First-principles data

- LaYBiAs (R3m): hybrid DFT (HSE06) theoretical electronic band gap E<sub>g</sub> with SOC included 0.00 eV
- YbPt3 (Pm-3m): DFT (r2SCAN) theoretical electronic band gap E<sub>g</sub> with SOC included 0.00 eV
- Sr<sub>2</sub>YPd<sub>4</sub>Sb<sub>3</sub> (P-4m2): DFT (r2SCAN) theoretical electronic band gap E<sub>g</sub> with SOC included 0.00 eV
- IrPd<sub>2</sub>Sb<sub>6</sub> (P-31m): DFT (r2SCAN) theoretical electronic band gap E<sub>g</sub> with SOC included 0.00 eV
- LaRhPtP (P4/nmm): DFT (r2SCAN) theoretical electronic band gap E<sub>g</sub> with SOC included 0.00 eV
- CaBi<sub>3</sub>O<sub>6</sub> (R-3): hybrid DFT (HSE06) theoretical electronic band gap E<sub>g</sub> with SOC included 0.00 eV
- MoTe<sub>0.5</sub>Se<sub>1.5</sub> (P6<sub>3</sub>/mmc), random mixed crystal: hybrid DFT (HSE06) theoretical electronic band gap E<sub>g</sub> with SOC included 1.34 eV, theoretical E<sub>g</sub>^dir 1.69 eV, theoretical bowing parameter b of the energy gap -0.04 eV [experimental value: MoSe1.5Te0.5 (alloy, P63/mmc): optical gap 1.42 eV (1 layer, photoluminescence peak)]
- PbSn<sub>2</sub>Po<sub>3</sub> (Immm): r²SCAN+rVV10 theoretical electronic band gap E<sub>g</sub> with SOC included 0.00 eV
- Ba2Sn0.111Zr0.889O4 (I4/mmm), random alloy: hybrid DFT (HSE06) theoretical electronic band gap E<sub>g</sub> with SOC included 4.82 eV, theoretical E<sub>g</sub>^dir 5.08 eV
- TlCuOsO<sub>5</sub> (C2/c): hybrid DFT (HSE06) theoretical electronic band gap E<sub>g</sub> with SOC included 0.00 eV
- In<sub>3</sub>BiSe (P2<sub>1</sub>/m): hybrid DFT (HSE06) theoretical electronic band gap E<sub>g</sub> with SOC included 0.00 eV
- Cs<sub>6</sub>In<sub>5</sub>AlF<sub>18</sub> (P-3m1): hybrid DFT (HSE06) theoretical electronic band gap E<sub>g</sub> with SOC included 3.92 eV
- ScIr4Ga3 (P4/mmm): DFT (r2SCAN) theoretical electronic band gap E<sub>g</sub> with SOC included 0.00 eV
- Ag15InSn4 (P4/mmm): DFT (r2SCAN) theoretical electronic band gap E<sub>g</sub> with SOC included 0.00 eV
- TiRhAu (Cmcm): DFT (r2SCAN) theoretical electronic band gap E<sub>g</sub> with SOC included 0.00 eV
- MgHfZrCu (P4mm): DFT (r2SCAN) theoretical electronic band gap E<sub>g</sub> with SOC included 0.00 eV
- HfZrCu<sub>2</sub>Ga<sub>2</sub> (P-6m2): DFT (r2SCAN) theoretical electronic band gap E<sub>g</sub> with SOC included 0.00 eV
- CaY2PuN4 (P2/m, #10): DFT (r2SCAN) theoretical electronic band gap E<sub>g</sub> with SOC included 0.00 eV
- Sn<sub>4</sub>PSe<sub>3</sub> (P2/c): r²SCAN+rVV10 theoretical electronic band gap E<sub>g</sub> with SOC included 0.00 eV
- TaXe<sub>15</sub>N<sub>16</sub>H<sub>16</sub>O<sub>48</sub>F<sub>32</sub> (Cm): hybrid DFT (HSE06) theoretical electronic band gap E<sub>g</sub> with SOC included 2.66 eV
- Mg<sub>2</sub>Hf<sub>3</sub>Pt<sub>3</sub> (P6<sub>3</sub>/mcm): DFT (r2SCAN) theoretical electronic band gap E<sub>g</sub> with SOC included 0.00 eV
- La<sub>2</sub>Pt<sub>3</sub>Ga<sub>4</sub>Sn (P-4m2): DFT (r2SCAN) theoretical electronic band gap E<sub>g</sub> with SOC included 0.00 eV
- Ta3NbRu (C2/m): DFT (r2SCAN) theoretical electronic band gap E<sub>g</sub> with SOC included 0.00 eV
- LiCd<sub>2</sub>Al<sub>5</sub>Te<sub>10</sub> (P1): hybrid DFT (HSE06) theoretical electronic band gap E<sub>g</sub> with SOC included 2.39 eV
- YbMgNi4 (F-43m): DFT (r2SCAN) theoretical electronic band gap E<sub>g</sub> with SOC included 0.00 eV
- CuAlS1.25Se0.75 (I-42d), random alloy: hybrid DFT (HSE06) theoretical electronic band gap E<sub>g</sub> with SOC included 2.78 eV, theoretical bowing parameter b of the energy gap 0.20 eV
- LiCuPu<sub>2</sub>S<sub>5</sub> (Cmc2<sub>1</sub>): DFT (r2SCAN) theoretical electronic band gap E<sub>g</sub> with SOC included 0.00 eV
- PtAg<sub>3</sub>Au<sub>12</sub> (P4/mmm): DFT (r2SCAN) theoretical electronic band gap E<sub>g</sub> with SOC included 0.00 eV
- Ni<sub>2</sub>Rh<sub>3</sub>Pt<sub>8</sub> (P-1): DFT (r2SCAN) theoretical electronic band gap E<sub>g</sub> with SOC included 0.00 eV
- Ni<sub>2</sub>RhIr<sub>2</sub> (C2/m): DFT (r2SCAN) theoretical electronic band gap E<sub>g</sub> with SOC included 0.00 eV
- NaAg7Rh8S16 (Cm): r²SCANh theoretical electronic band gap E<sub>g</sub> with SOC included 1.46 eV, volumetric mass density 5.69 g/cc, signed distance to the hull of all other phases (positive above) 19 meV/atom
- Ni<sub>2</sub>Sb (P4/nmm): DFT (r2SCAN) theoretical electronic band gap E<sub>g</sub> with SOC included 0.00 eV